First-principles data

r2SCAN predicts that SnSi7 (P-4m2) (+1.2% biaxial strain in the (001) plane) has a volume of 22.0 Å³/atom. r2SCAN+rVV10 predicts that Cd2Sn2SbAs3 (C2) has a volume of 29.5 Å³/atom. PET-OMat-S (machine-learned potential) predicts that LuNi5 (P6/mmm, No. 191) has a volume of 13.2 Å³/atom. As measured, it has a volume of 13.39 Å³/atom (diffraction). r2SCAN+SOC gives SrN (C2/m) a volume of 21.4 Å³/atom. rev-vdW-DF2 gives alpha-PbO (ε_[001] = -3%, uniaxial) a volume of 20.0 Å³/atom. Experimentally, unstrained PbO (P4/nmm) has a volume of 19.68 Å³/atom (77 K, diffraction). HSE06 predicts that La5RuSe4 (I4/m, No. 87) has a volume of 28.6 Å³/atom. r2SCAN+SOC gives NbMoAs2 (Pc, No. 7) a volume of 16.8 Å³/atom. PBEsol predicts that Pb2AlTaO6 (Fm-3m) (-2% biaxial strain in the (001) plane) has a volume of 11.8 Å³/atom. rMS-RPBEl gives In2Ga2PAs3 (P3m1, No. 156) (at 4 GPa) a volume of 24.1 Å³/atom. r2SCAN+SOC gives AgGa2S3I (Cm, No. 8) a volume of 24.7 Å³/atom. CHGNet 0.3.0 (machine-learned potential) predicts that Sn5GeSi3C3 (Cm, No. 8) (-1% (010) biaxial strain) has a volume of 20.3 Å³/atom. r2SCAN+rVV10 gives Rb2Ag2PaTe4 (C2/m, No. 12) a volume of 33.4 Å³/atom.